{"compound": "Ca8AsP3Br4", "space_group": "R-3m", "method": "r2SCAN+rVV10", "first-neighbor distance r(Ca–P) [Å]": 2.82, "first-neighbor distance r(Ca–As) [Å]": 2.86, "first-neighbor distance r(Ca–Br) [Å]": 3.16}
{"compound": "Na2LiPSe4", "space_group": "I-4", "method": "LDA", "remark": "without LO-TO splitting", "highest-frequency Γ mode without LO–TO splitting [1/cm]": 414}
{"compound": "(10-14)-oriented rhombohedral LaGaO3 surface", "space_group": "R-3c", "method": "r2SCAN", "surface ionization potential (IP) [eV]": 6.43}
{"compound": "Ti6O", "space_group": "P-31m", "method": "r2SCAN", "remark": "metallic, and in good metals electrons carry most of the heat", "Wiedemann–Franz estimate of κ_e at T = 300 K [W/mK]": 11, "K/G": 2.05, "v_l [km s⁻¹]": 7.04, "transverse sound velocity [km s⁻¹]": 3.83, "Debye sound velocity v_D [km s⁻¹]": 4.27, "Debye temperature θ_D [K]": 513, "glass limit of κ_lat [W/mK]": 1.3}
{"compound": "1T-TaS2", "space_group": "P-3m1", "method": "r2SCAN, from the optical spectrum", "plasma frequency of the Drude term [eV]": 4.79, "observed": "TaS2 (P63/mmc): plasma energy = 2.98 eV (roughly, in the basal plane, from the integrated optical conductivity, on a single crystal)"}
{"compound": "SrYSn6", "space_group": "P4/mmm", "method": "PBEsol + spin-orbit coupling", "plasma energy ħω_p [eV]": 5.9, "RMS Fermi speed [×10⁶ m/s]": 0.86, "density of states at the Fermi level for both spins [per eV per atom]": 0.46, "electron–phonon mass-enhancement parameter λ": 0.71, "λ_tr": 0.72, "phonon energy at which the cumulative transport electron-phonon coupling reaches half its total [meV]": 8.3}
{"compound": "MgZr2Co2", "space_group": "P4/mbm", "method": "r2SCAN", "density of states at the Fermi energy [per eV per atom]": 1.00}
{"compound": "Fm-3m NdSb(100) on Fddd TiSi2(111)", "method": "r2SCAN+rVV10", "W_sep [J/m²]": 1.01, "shortest interatomic distance across the interface [Å]": 2.61, "contact potential difference Φ(NdSb) − Φ(TiSi2) [eV]": -0.585}
{"compound": "Nb3Co4Ge4", "space_group": "Immm", "method": "PBEsol", "atomic volume [Å^3/atom]": 13.6}
{"compound": "Fe4CoNi15", "space_group": "P4/mmm", "method": "MACE-MPA-0 (machine-learned potential)", "atomic volume [Å^3/atom]": 11.1}
{"compound": "C9H18ClNO2", "space_group": "P21", "method": "r2SCAN+rVV10", "first-neighbor distance r(H–N) [Å]": 1.04, "first-neighbor distance r(C–H) [Å]": 1.08, "first-neighbor distance r(C–O) [Å]": 1.21, "first-neighbor distance r(H–Cl) [Å]": 2.16}
{"compound": "ordered Cu3Ta0.5Nb0.5Te4", "space_group": "P-4m2", "method": "r2SCAN+rVV10 and r2SCAN", "largest longitudinal piezoelectric stress constant [C/m²]": 0.11, "max. longitudinal piezo coefficient d [pC/N]": 2.2, "maximum piezoelectric strain constant in shear [pC/N]": 3.8, "unsigned hydrostatic piezo coefficient d_h [pC/N]": 0.0, "highest longitudinal piezoelectric coefficient g [mV m/N]": 25.8, "highest electromechanical coupling constant K² (thickness mode) [%]": 0.2}
{"compound": "Zn4(P2S6)3", "space_group": "C2/m", "system": "p-type transport", "method": "HSE06 + spin-orbit coupling", "S at carrier concentration 1e+18 cm⁻³ and T = 900 K [uV/K]": 700, "S at carrier concentration 1e+19 cm⁻³ and T = 900 K [uV/K]": 502, "S at carrier concentration 1e+20 cm⁻³ and T = 900 K [uV/K]": 304, "S at carrier concentration 1e+21 cm⁻³ and T = 900 K [uV/K]": 110}
{"compound": "PdNiPtSi2", "space_group": "Pmc21", "method": "PBEsol", "atomic volume [Å^3/atom]": 13.1}
{"compound": "HfAgCu", "space_group": "P4/mmm", "method": "r2SCAN", "D(E) averaged from about 0.4 eV below to about 0.4 eV above E_F [states/eV per atom]": 0.456}
{"compound": "V0.625Sn0.375O2", "space_group": "Cmmm", "system": "random alloy", "method": "r2SCAN+U", "remark": "The cell didn't keep the structure that is given, since the atoms of one kind of site moved 0.21 Å together, so its values are those of a distorted form", "heat of mixing [meV/atom]": 30.0, "mixing enthalpy interaction parameter [eV per shared site]": 0.384, "net spin magnetic moment per atom [μ_B/atom]": 0.21, "theoretical density [g/cm^3]": 5.60, "volume expansion relative to Vegard's rule [%]": 0.4}
{"compound": "LuInSe2", "space_group": "R3m", "system": "biaxial ε_∥ = +1%, (0001) plane", "method": "HISS", "wavenumber of the lowest-lying optical phonon at the Brillouin zone centre (negative if imaginary) [1/cm]": 37.49}
{"compound": "SrIr2O6", "space_group": "P-31m", "system": "+5.4% shear strain between [11-20] and [1-100]", "method": "PBEsol", "remark": "doubtful: the cells may be in different spin or electronic states, so their differences needn't come from the stated change; without LO-TO splitting", "highest-frequency Γ mode without LO–TO splitting [1/cm]": 655}
{"compound": "orthorhombic Rh2O3 (100)/rhombohedral LaAlO3 (01-12) interface", "method": "r2SCAN+rVV10", "shortest interatomic distance across the interface [Å]": 1.99}
{"compound": "TlPb4Sb3O13", "space_group": "R3m", "method": "r2SCAN", "valence-band hole effective mass within the ab plane [m0]": 8.6, "effective mass of holes in the c direction [m0]": 8.0}
{"compound": "CrSeS", "space_group": "R3m", "method": "r2SCAN+rVV10", "worst-axis resistivity scaling figure of merit ρ_0 × λ [×10⁻¹⁶ Ω m²]": 62.7, "spin polarization of the current [%]": 35}
{"compound": "VFeNiRu", "space_group": "Pmmm", "method": "r2SCAN", "V 3d contribution to N(E_F) in states per eV per V atom": 0.67, "Fe 3d contribution to N(E_F) in states per eV per Fe atom": 0.69, "Ni 3d contribution to N(E_F) in states per eV per Ni atom": 0.49, "Ru 4d contribution to N(E_F) in states per eV per Ru atom": 0.54}
{"compound": "B3PAsSb", "space_group": "P3m1", "system": "biaxial ε_∥ = -0.75%, (0001) plane", "method": "MS-B86bl", "E_strained − E_unstrained [meV/atom]": 1.800, "mean in-plane normal stress in the tension-positive convention [GPa]": -2.577}
{"compound": "film of hexagonal Nb3Se4 (10-10) on SiO2 (001) [I-42d]", "method": "r2SCAN+rVV10 with HSE06 band edges", "remark": "this method failed a lab check: a barrier's change between two metals on one substrate", "n-type SBH [eV]": 3.40, "p-type SBH [eV]": 4.43}